Simulation summary

At the r2SCAN+U level, the Bi₂MnTiO₆(101̄4) surface (space group R3) shows a surface energy σ of 0.79 J/m².

At the DFT (r2SCAN) level, Nb₅Pd₄P₄ (space group I4/m) shows a Nb 4d orbital occupancy per atom of 4.3, a normalized first moment of the occupied Nb 4d projected density of states about EF of -2.92 eV, a Pd 4d orbital occupancy per atom of 9.1, a normalized first moment of the occupied Pd 4d projected density of states about EF of -3.91 eV, a P 3p orbital occupancy per atom of 3.6 and a normalized first moment of the occupied P 3p projected density of states about EF of -5.24 eV.

At the hybrid DFT (HSE06) level, a manganese-for-gallium substitution in amorphous InGaZnO₄ (arithmetic mean over sites) (remark: this method failed its lab check; a learned potential made the glass) shows a (+2/+1) double donor level below the conduction band of 2.49 eV, a (+1/0) donor level above the valence band of 1.37 eV and a (+1/0) donor level below the conduction band of 1.32 eV.

According to HISS, the (010) surface of Cd2HgSe2Te (space group Cm) (6.6 Å film) has a CBM depth below vacuum of 3.85 eV.

According to HSE06 + spin-orbit coupling, the Ga₀.₂₅Al₀.₇₅N/In₀.₀₆₂₅Al₀.₃₇₅Ga₀.₅₆₂₅N heterojunction (substrate: AlN(0001)) has an electron barrier from the first layer into the second layer of -0.736 eV, a calculated band gap Eg of the first layer of 5.042 eV and a calculated band gap Eg of the second layer of 3.745 eV.

According to r2SCAN+rVV10, KTlCdCl₄ (space group P2₁/m) has a dNN(Cd–Cl) of 2.44 angstrom, a dNN(Tl–Cl) of 3.14 angstrom and a dNN(K–Cl) of 3.15 angstrom.

According to BEEF-vdW, MgZn₃S₃Te (space group P3m1) has an average electron effective mass of 0.16 m0.

According to DFT (r2SCAN), ordered AlP₀.₇₅Sb₀.₂₅ (space group Amm2) (-3.6% strain along [100], no Poisson relaxation) has a mean nearest-neighbor separation of 2.382 angstrom, a d_min(P–first shell) of 2.343 angstrom and a longest P bond length in the first coordination shell of 2.433 angstrom.

At the BLYP level, Ir₇In (space group Fm3̄m) shows an incompressibility of 257 GPa.

According to LAK, NiAs-type IrSn (space group P63/mmc) has an atomic volume of 20.2 Å^3/atom. In the lab, IrSn (P63/mmc) shows a volume of 19.05 Å³/atom (diffraction).

According to DFT (r2SCAN), LaPtGa₂Al₄ (space group P4/mmm) has a C_abs/V of a small sphere in water (400–700 nm) of 13 μm²/μm³ and a C_abs/V of a small sphere in water (700–1350 nm) of 5.3 μm²/μm³.

At the r2SCAN+rVV10 level, Bi₂GeS₄ (space group R3̄m) (remark: has imaginary modes) shows a min. phonon freq. (imag. as negative) of -73 cm⁻¹ and a maximum phonon frequency of 278 cm⁻¹.

According to r2SCAN+rVV10 with HSE06 band edges, Fd-3m Mg2GeO4(111) on Pmc21 ScAlN2(100) [wurtzite (11-20)] has a hole barrier from the film into the substrate of -2.43 eV and an electron barrier from the substrate into the film of -1.39 eV.

At the r2SCAN+U level, Ni₂Fe₃V(PO₄)₆ (space group R3) shows a hole effective mass mh* in the (001) plane of 2.2 m0.

According to r2SCAN+SOC, Ti₂Ta (space group Cmcm) has a density of states within about 0.2 eV of the Fermi energy of 1.165 states/eV per atom.

According to DFT (r2SCAN), Zr₃Rh₂ (space group P4/mmm) has a rigidity modulus of 44.4 GPa, a Young's modulus E of 121 GPa, a Poisson ratio (ν) of 0.36, a density of 8.52 g/cc, a bulk modulus (K) of 146 GPa and a universal anisotropy factor AU of 0.03.

According to MS-B86bl, Au3Cu4 (space group Fmmm) has a density of states within about 0.4 eV of the Fermi energy of 0.291 states/eV per atom.

At the r2SCAN+rVV10 level, Rb₃Sc₂UTe₆ (space group C2/m) shows an atomic volume of 35.5 Å^3/atom.

According to DFT (r2SCAN), RuP (space group Pnma) has an orbital-resolved DOS at EF for Ru 4d (eV⁻¹ per Ru atom) of 0.31 and an orbital-resolved DOS at EF for P 3p (eV⁻¹ per P atom) of 0.055.

At the r2SCAN+rVV10 and r2SCAN level, Pb(OH)Cl (space group C2/m) shows a strongest IR peak position of 613 cm⁻¹, a highest infrared intensity among the vibrational modes of 334 km/mol, a total intensity of the IR-active modes of 1679 km/mol and a highest infrared-active longitudinal optical mode frequency of 3726 cm⁻¹.

According to r2SCAN+rVV10, BaBiAlS₄ (space group P2₁/m) has a calculated band-gap energy of 2.27 eV.

According to r2SCANh, MoTe₁₅O₄₈ (space group R3̄) has a calculated SOC-corrected band gap of 3.02 eV, a density of 6.29 g/cc and an energy relative to competing phases of 8 meV per atom.

At the rSCAN level, Hf₂NbAs (space group P4/mmm) (remark: doubtful: it includes the strain energy of another functional's geometry) shows an E_f of -0.53 eV per atom.

According to HSE06 + spin-orbit coupling, delta′-NbN (space group P6₃/mmc) has an intrinsic conductivity normalised by the relaxation time τ at 300 K of 180 ×10¹⁸ per Ω m s, an intrinsic conductivity normalised by the relaxation time τ at 600 K of 180 ×10¹⁸ per Ω m s and an intrinsic conductivity normalised by the relaxation time τ at 900 K of 180 ×10¹⁸ per Ω m s.